Computed values

RhPb2 (space group I4/mcm, No. 140) by r²SCAN -> formation energy -0.11 eV atom⁻¹
AlCH (space group P4/nmm, No. 129) by r²SCAN+rVV10 -> formation energy -0.10 eV atom⁻¹
MgAuGe (space group F-43m, No. 216) by PBE -> formation energy -0.36 eV atom⁻¹
RbSnF3 (space group Pmmn, No. 59) by r²SCAN -> formation energy -2.70 eV atom⁻¹
ordered Rb0.2Li0.8F (space group P4/nmm, No. 129) by r²SCAN0 -> formation energy -3.14 eV atom⁻¹
rock-salt tantalum(IV) carbide (space group Fm-3m, No. 225) by PBEsol -> formation energy -0.67 eV atom⁻¹ [experiment: formation enthalpy -144.1 kJ/mol (compiled thermochemical value)]
NaPbLaCl6 (space group P-6, No. 174) by r²SCAN+rVV10 -> formation energy -2.24 eV atom⁻¹
SnSi3 (space group P3m1) by PBEsol -> formation energy 0.18 eV atom⁻¹
SrPt (space group Fd-3m, No. 227) by r²SCAN -> formation energy -0.45 eV atom⁻¹
KIr2Ge2 (space group I4/mmm) by PBEsol -> formation energy -0.28 eV atom⁻¹
HgF·H2O (space group Cmmm, No. 65) by r²SCAN+D4 -> formation energy -1.10 eV atom⁻¹
LiBa2AgO4 (space group I4/mmm) by r²SCAN+rVV10 -> formation energy -1.97 eV atom⁻¹
NaBiO2 (space group P-3m1, No. 164) by r²SCAN -> formation energy -1.33 eV atom⁻¹
yttrium oxyselenide (space group P-3m1, No. 164) by HSE06+D3 -> formation energy -3.42 eV atom⁻¹
Cu3In3Se4Br4 (space group P-4, No. 81) by r²SCAN -> formation energy -0.65 eV atom⁻¹
TlVCl3 (space group P6_3/mmc, No. 194) by PBE -> formation energy -1.18 eV atom⁻¹
YAg3 (space group I4/mmm, No. 139) by r²SCAN -> formation energy -0.21 eV atom⁻¹
ordered Ga0.5Al0.5N (space group R-3m, No. 166) by LDA (remark: doubtful: it includes the strain energy of another functional's geometry) -> formation energy -0.98 eV atom⁻¹
CsMoSe2 (space group Cmmm, No. 65) by r²SCAN -> formation energy -0.82 eV atom⁻¹
Ag6AsI3 (space group R-3c, No. 167) by r²SCAN+D4 -> formation energy 0.02 eV atom⁻¹
CeHf2O6 (space group Pmmn, No. 59) by r²SCAN+rVV10 -> formation energy -3.75 eV atom⁻¹
ScH2 (space group Pnma) by r²SCAN -> formation energy -0.55 eV atom⁻¹ [experiment: ScH2 (CaF2 type, Fm-3m): formation enthalpy -200.4 kJ/mol (298 K)]
EuNi2 (space group Fd-3m) by r²SCAN -> formation energy -0.15 eV atom⁻¹
calcium magnesium silicide (space group Pnma, No. 62) by r²SCAN -> formation energy -0.50 eV atom⁻¹